{"compound": "quadruple perovskite Al4Mn3YO12", "method": "r2SCAN+U", "mean atomic volume [Å3/atom]": 9.2}
{"compound": "Pu2K3SbTe6", "space_group": "C2/m", "method": "r2SCAN+rVV10", "mean atomic volume [Å3/atom]": 36.2}
{"compound": "anatase TiO2", "space_group": "I41/amd", "method": "r2SCAN meta-GGA", "mean atomic volume [Å3/atom]": 11.4, "experiment": "volume = 11.35 Å³/atom (298 K, diffraction)"}
{"compound": "Cd7Cu", "space_group": "Cmmm", "method": "PET-MAD-S 1.6 (machine-learned potential)", "mean atomic volume [Å3/atom]": 20.3}
{"compound": "InIr2Zr", "space_group": "I4/mmm", "method": "PET-OMAD-S (machine-learned potential)", "mean atomic volume [Å3/atom]": 16.8}
{"compound": "Co3Pt3Ni2", "space_group": "Fmmm", "method": "PET-OMat-S (machine-learned potential)", "mean atomic volume [Å3/atom]": 12.8}
{"compound": "TiNi2Cu", "space_group": "Pmmn", "method": "r2SCAN+rVV10", "mean atomic volume [Å3/atom]": 11.7}
{"compound": "GaIrTiBa", "space_group": "F-43m", "method": "DFT (PBEsol)", "mean atomic volume [Å3/atom]": 19.0}
{"compound": "Ni2PtCoSi4", "space_group": "I4mm", "method": "r2SCAN+rVV10+SOC", "mean atomic volume [Å3/atom]": 11.9}
{"compound": "PuY3Rb3O8", "space_group": "R-3m", "method": "r2SCAN+U", "mean atomic volume [Å3/atom]": 18.4}
{"compound": "Ta2SnO7", "space_group": "Pnna", "system": "spin-paired calculation", "method": "r2SCAN+rVV10", "mean atomic volume [Å3/atom]": 11.8, "experiment": "Ta2SnO7 (C2/c): volume = 11.56 Å³/atom (diffraction)"}
{"compound": "HgPt2Fe", "space_group": "P4/mmm", "method": "optB88-vdW", "mean atomic volume [Å3/atom]": 16.2}
{"compound": "pyroxene-type GaBiO3", "method": "r2SCAN meta-GGA", "mean atomic volume [Å3/atom]": 14.0}
{"compound": "HfN", "space_group": "P63/mmc", "method": "r2SCAN meta-GGA", "mean atomic volume [Å3/atom]": 11.8, "experiment": "HfN (Fm-3m): volume = 11.53 Å³/atom (diffraction)"}
{"compound": "RhRb2Cs2O4", "space_group": "C2/m", "method": "r2SCAN meta-GGA", "mean atomic volume [Å3/atom]": 23.0}
{"compound": "Ge4MgSSe4", "space_group": "R3m", "method": "MACE-MPA-0 (machine-learned potential)", "mean atomic volume [Å3/atom]": 22.4}